formula	space group	theory	result	expt.
hexagonal Laves phase zirconium dialuminide (ZrAl2)	-	r2SCAN	energy above hull 0.0 meV/atom; cohesive energy 4.90 eV/atom; states at Fermi level 0.30 per eV per atom; unenhanced Sommerfeld coefficient 2.13 mJ/(mol K²); density 4.57 g/cm³	density = 4.56 g/cm³ (C14, MgZn2 type Laves phase, calculated from X-ray cell)
ordered Ta0.625Nb0.375	#123	r2SCAN	energy above hull 9 meV/atom; cohesive energy 7.38 eV/atom; states at Fermi level 1.31 per eV per atom; unenhanced Sommerfeld coefficient 3.09 mJ/(mol K²); density 13.61 g/cm³; formation energy with spin-orbit coupling 0.000 eV/atom	-
ZrIrCu2	#139	r2SCAN	energy above hull 55 meV/atom; cohesive energy 5.58 eV/atom; states at Fermi level 0.32 per eV per atom; unenhanced Sommerfeld coefficient 3.00 mJ/(mol K²); density 11.7 g/cm³; formation energy with spin-orbit coupling -0.421 eV/atom	-
Zr6FeZn2	#189	r2SCAN	energy above hull 52 meV/atom; cohesive energy 4.76 eV/atom; states at Fermi level 1.08 per eV per atom; unenhanced Sommerfeld coefficient 22.95 mJ/(mol K²); density 6.86 g/cm³	-
ScRhIr6	#225	r2SCAN	energy above hull 17 meV/atom; cohesive energy 6.90 eV/atom; states at Fermi level 0.65 per eV per atom; unenhanced Sommerfeld coefficient 12.24 mJ/(mol K²); density 18.63 g/cm³; formation energy with spin-orbit coupling -0.371 eV/atom	-
Ca3AuGe3	#12	r2SCAN	energy above hull 0.0 meV/atom; cohesive energy 3.82 eV/atom; states at Fermi level 0.23 per eV per atom; unenhanced Sommerfeld coefficient 3.71 mJ/(mol K²); density 5.47 g/cm³; formation energy with spin-orbit coupling -0.780 eV/atom	-
Cr5P4	#87	r2SCAN	energy above hull 92 meV/atom; cohesive energy 3.87 eV/atom; states at Fermi level 0.52 per eV per atom; unenhanced Sommerfeld coefficient 11.07 mJ/(mol K²); density 4.87 g/cm³	-
PdCuZnAl	#99	r2SCAN	energy above hull 46 meV/atom; cohesive energy 3.74 eV/atom; states at Fermi level 0.27 per eV per atom; unenhanced Sommerfeld coefficient 2.52 mJ/(mol K²); density 8.13 g/cm³	-
CrTi2Se4	C2/m	r2SCAN	energy above hull 0.0 meV/atom; cohesive energy 4.47 eV/atom; states at Fermi level 0.24 per eV per atom; unenhanced Sommerfeld coefficient 3.99 mJ/(mol K²); density 5.41 g/cm³	-
Ba5Al5Bi	#187	r2SCAN	energy above hull 0.0 meV/atom; cohesive energy 3.28 eV/atom; states at Fermi level 0.20 per eV per atom; unenhanced Sommerfeld coefficient 5.2 mJ/(mol K²); density 4.75 g/cm³; formation energy with spin-orbit coupling -0.514 eV/atom	-
BaZn2SnSi	I4mm	r2SCAN	energy above hull 36 meV/atom; cohesive energy 2.96 eV/atom; states at Fermi level 0.18 per eV per atom; unenhanced Sommerfeld coefficient 2.15 mJ/(mol K²); density 5.96 g/cm³; formation energy with spin-orbit coupling -0.375 eV/atom	-
PdAu5In2	#55	r2SCAN	energy above hull 15 meV/atom; cohesive energy 3.46 eV/atom; states at Fermi level 0.34 per eV per atom; unenhanced Sommerfeld coefficient 6.48 mJ/(mol K²); density 15.28 g/cm³; formation energy with spin-orbit coupling -0.213 eV/atom	-
K3Pu3SnS8	#166	r2SCAN+rVV10	energy above hull 28 meV/atom; cohesive energy 4.46 eV/atom; states at Fermi level 0.44 per eV per atom; unenhanced Sommerfeld coefficient 15.8 mJ/(mol K²); density 4.89 g/cm³; formation energy with spin-orbit coupling -1.654 eV/atom	-
ScAsS	#129	r2SCAN	energy above hull 59 meV/atom; cohesive energy 4.80 eV/atom; states at Fermi level 0.08 per eV per atom; unenhanced Sommerfeld coefficient 0.54 mJ/(mol K²); density 4.62 g/cm³	-
Ir6InB5	#12	r2SCAN	energy above hull 82 meV/atom; cohesive energy 6.53 eV/atom; states at Fermi level 0.35 per eV per atom; unenhanced Sommerfeld coefficient 9.8 mJ/(mol K²); density 14.51 g/cm³; formation energy with spin-orbit coupling -0.164 eV/atom	-
Nb3SbTe3	#176	r2SCAN+rVV10	energy above hull 8 meV/atom; cohesive energy 4.88 eV/atom; states at Fermi level 0.32 per eV per atom; unenhanced Sommerfeld coefficient 5.32 mJ/(mol K²); density 7.25 g/cm³; formation energy with spin-orbit coupling -0.500 eV/atom	-
CaMgNi	Pnma	r2SCAN	energy above hull 67 meV/atom; cohesive energy 2.88 eV/atom; states at Fermi level 0.45 per eV per atom; unenhanced Sommerfeld coefficient 3.15 mJ/(mol K²); density 3.25 g/cm³	-
Zr2CuZn2	#12	r2SCAN	energy above hull 83 meV/atom; cohesive energy 3.86 eV/atom; states at Fermi level 0.73 per eV per atom; unenhanced Sommerfeld coefficient 8.65 mJ/(mol K²); density 7.22 g/cm³	-
LaFe2Ga	#51	r2SCAN	energy above hull 92 meV/atom; cohesive energy 4.28 eV/atom; states at Fermi level 0.58 per eV per atom; unenhanced Sommerfeld coefficient 5.44 mJ/(mol K²); density 7.06 g/cm³	-
ordered W0.5Mo0.5B	#109	r2SCAN	energy above hull 0.0 meV/atom; cohesive energy 6.95 eV/atom; states at Fermi level 0.30 per eV per atom; unenhanced Sommerfeld coefficient 1.42 mJ/(mol K²); density 12.13 g/cm³; formation energy with spin-orbit coupling -0.445 eV/atom	-
Zr3Mn2Cu	P4/mmm	r2SCAN	energy above hull 90 meV/atom; cohesive energy 4.63 eV/atom; states at Fermi level 0.77 per eV per atom; unenhanced Sommerfeld coefficient 10.92 mJ/(mol K²); density 6.69 g/cm³	-
Y3AuIn3	#12	r2SCAN	energy above hull 43 meV/atom; cohesive energy 3.98 eV/atom; states at Fermi level 0.48 per eV per atom; unenhanced Sommerfeld coefficient 7.91 mJ/(mol K²); density 7.35 g/cm³; formation energy with spin-orbit coupling -0.710 eV/atom	-
tricopper silicide (Cu3Si)	#44	r2SCAN	energy above hull 62 meV/atom; cohesive energy 4.10 eV/atom; states at Fermi level 0.24 per eV per atom; unenhanced Sommerfeld coefficient 2.28 mJ/(mol K²); density 7.78 g/cm³	-
Y2MnZnC	#123	r2SCAN	energy above hull 0.0 meV/atom; cohesive energy 4.51 eV/atom; states at Fermi level 0.58 per eV per atom; unenhanced Sommerfeld coefficient 6.85 mJ/(mol K²); density 5.39 g/cm³	-
Y3Rh4In7	#12	r2SCAN	energy above hull 69 meV/atom; cohesive energy 4.27 eV/atom; states at Fermi level 0.49 per eV per atom; unenhanced Sommerfeld coefficient 16.2 mJ/(mol K²); density 8.23 g/cm³	-
TiZn2Ge	#123	r2SCAN	energy above hull 25 meV/atom; cohesive energy 3.18 eV/atom; states at Fermi level 0.28 per eV per atom; unenhanced Sommerfeld coefficient 2.60 mJ/(mol K²); density 7.10 g/cm³	-
PbSn4S8	#166	r2SCAN+rVV10	energy above hull 83 meV/atom; cohesive energy 3.67 eV/atom; states at Fermi level 0.31 per eV per atom; unenhanced Sommerfeld coefficient 9.6 mJ/(mol K²); density 4.51 g/cm³; formation energy with spin-orbit coupling -0.447 eV/atom	-
Ba3Au2	#167	r2SCAN	energy above hull 8 meV/atom; cohesive energy 3.24 eV/atom; states at Fermi level 0.64 per eV per atom; unenhanced Sommerfeld coefficient 7.55 mJ/(mol K²); density 6.05 g/cm³; formation energy with spin-orbit coupling -0.640 eV/atom	-
Fe2Co3Ni	#65	r2SCAN	energy above hull 55 meV/atom; cohesive energy 4.79 eV/atom; states at Fermi level 0.60 per eV per atom; unenhanced Sommerfeld coefficient 8.52 mJ/(mol K²); density 8.60 g/cm³	-
Zr2PdCu	P4/mmm	r2SCAN	energy above hull 90 meV/atom; cohesive energy 5.18 eV/atom; states at Fermi level 0.94 per eV per atom; unenhanced Sommerfeld coefficient 8.88 mJ/(mol K²); density 8.12 g/cm³	-
CaZn4Ge3	P4/mmm	r2SCAN	energy above hull 62 meV/atom; cohesive energy 2.65 eV/atom; states at Fermi level 0.17 per eV per atom; unenhanced Sommerfeld coefficient 3.20 mJ/(mol K²); density 5.79 g/cm³	-
CaCu5-type YbNi5	-	r2SCAN	energy above hull 0.0 meV/atom; cohesive energy 4.42 eV/atom; states at Fermi level 1.52 per eV per atom; unenhanced Sommerfeld coefficient 21.48 mJ/(mol K²); density 9.83 g/cm³; formation energy with spin-orbit coupling -0.220 eV/atom	density = 9.65 g/cm³ (CaCu5 type, X-ray density from lattice constants), formation enthalpy = -125.4 kJ/mol